Computed values

At the PBEsol, harmonic level, Na4BaBi2 in R-3m (element: Ba) shows a frequency of the lowest optical phonon at the zone's centre by PBEsol (negative if imaginary) of 44 cm⁻¹, a highest phonon at Γ without the LO shift by PBEsol of 185 cm⁻¹, a lowest phonon among the waves that double the cell (negative if imaginary) by PBEsol of -2 cm⁻¹ and a top of the phonon spectrum by PBEsol of 195 cm⁻¹. At the PBEsol on HSE06 bands + spin-orbit coupling level, AlBP2 in R3m (-1.5% biaxial strain in the (11-20) plane) (remark: doubtful) shows an electron mobility at 300 K (in the strained plane, on average) of 569.6 cm²/(V s), a hole mobility at 300 K (mean over directions) of 421.2 cm²/(V s) and a hole mobility at 300 K (in the strained plane, on average) of 474.2 cm²/(V s). According to r2SCAN, Co$_2$CuGe in #164 has a net magnetic moment of 0.77 μB per atom. According to r2SCAN, TlCuO in #139 has a formation energy of -0.56 eV per atom. According to PBEsol, CaAl2Si2-type BaCd$_2$As$_2$ has a lowest optical phonon at the zone centre (negative if imaginary) of 54.85 cm⁻¹, a mean lattice thermal conductivity at 300 K of 3.272 W/(m K), a lattice thermal conductivity across the c axis at 300 K of 3.728 W/(m K), a lattice thermal conductivity along the c axis at 300 K of 2.362 W/(m K) and a mean lattice thermal conductivity at 300 K with a single isotope of each element of 3.302 W/(m K). Experiment gives it a thermal conductivity of 2.83 W/(m K) (polycrystal, 295 K, laser flash) and a thermal conductivity of 2.8 W/(m K) (polycrystal, 300 K, less the electrons' part). At the PBEsol level, LaScAs$_2$ in #123 shows a longitudinal speed of sound in a polycrystal of 4.922 km/s, a transverse speed of sound in a polycrystal of 2.839 km/s and an elastic Debye temperature of 322.5 K. According to PBEsol, ordered In$_{0.5}$Ga$_{0.5}$N in #156 has a calculated smallest direct gap of 0.172 eV. In experiments on In0.5Ga0.5N (alloy, wurtzite, P63mc), the band gap is 1.75 eV (film, 295 K, optical absorption). At the r2SCAN+rVV10 level, KLiGa2Sb2 in P3m1 shows a calculated band gap of 0.48 eV. At the LDA level, zirconium in copper at −1.5 GPa and 750 °C (remark: positive pressure is hydrostatic tension) shows an exchange barrier of 0.137 eV, a solute's relaxation volume of 11.5 Å³, an attempt frequency of 4.95 THz and a log10 of the solute's D in cm²/s of -10.62. At the PBE level, CsLaCdTe$_3$ in #63 shows a density of 5.07 g/cm³, an energy above competing phases of -20 meV/atom and a cohesive energy of 3.33 eV/atom. As measured, CsLaCdTe3 (Cmcm) has a density of 5.404 g/cm³ (orthorhombic, calculated from X-ray cell). At the PBEsol level, D022 TiAl3 in I4/mmm (at 3 GPa) shows a volume of 15.2 Å³ per atom. At the PBEsol level, a (010)-oriented ordered TiSi$_{0.5}$Ge$_{0.5}$ surface in #187 (slab thickness = 3.5 Å) shows a work function of 4.47 eV. According to r2SCAN+U, Ba4FeO5 in P4/nmm has a density of 5.97 g/cm³. According to r2SCAN, ZrVSi$_2$ in #123 has a formation energy of -0.21 eV per atom. At the r2SCAN+U+rVV10 level, NaMnSnO$_4$ in #62 shows a density of 5.44 g/cm³ and an energy above competing phases of 36 meV/atom. According to r2SCAN, LaNi$_3$Rh$_2$ in #191 has a volume of 15.4 Å³ per atom. At the PBE level, a sheet of CrCl3 (remark: without LO-TO splitting) shows a highest zone-center phonon frequency of 385 cm⁻¹. According to r2SCAN, NaB5C in I4/mmm has an electronic permittivity of 5.69, a lowest optical vibration at Γ of 136 cm⁻¹ and a highest vibration at Γ, with the longitudinal shift of 1361 cm⁻¹. At the r2SCAN+rVV10 level, Li4Tl2BeCl12 in P1 (remark: without LO-TO splitting) shows a highest zone-center phonon frequency of 520 cm⁻¹. According to r2SCAN, CoSn$_2$ in #140 has a net magnetic moment of 0.00 μB per atom. According to r2SCAN+rVV10, CaAu$_4$Zn$_2$ in #139 has a density of 12.67 g/cm³, an energy above competing phases of -9 meV/atom, a cohesive energy of 3.46 eV/atom and a states at Fermi level of 0.29 per eV per atom. At the PBE+D3(BJ) level, a 2D form of Mo3ReS5Te3 in Cm, monoclinic (2 layers) shows a cleavage energy of 0.63 J/m². At the HSE06 level, Ni$_3$Zr$_4$S$_8$ in #8 shows a calculated band gap of 0.65 eV. According to PBEsol, a (11-20)-oriented Si$_2$CGe surface in #156 (slab thickness = 3.4 Å) has a calculated band gap of 0.59 eV.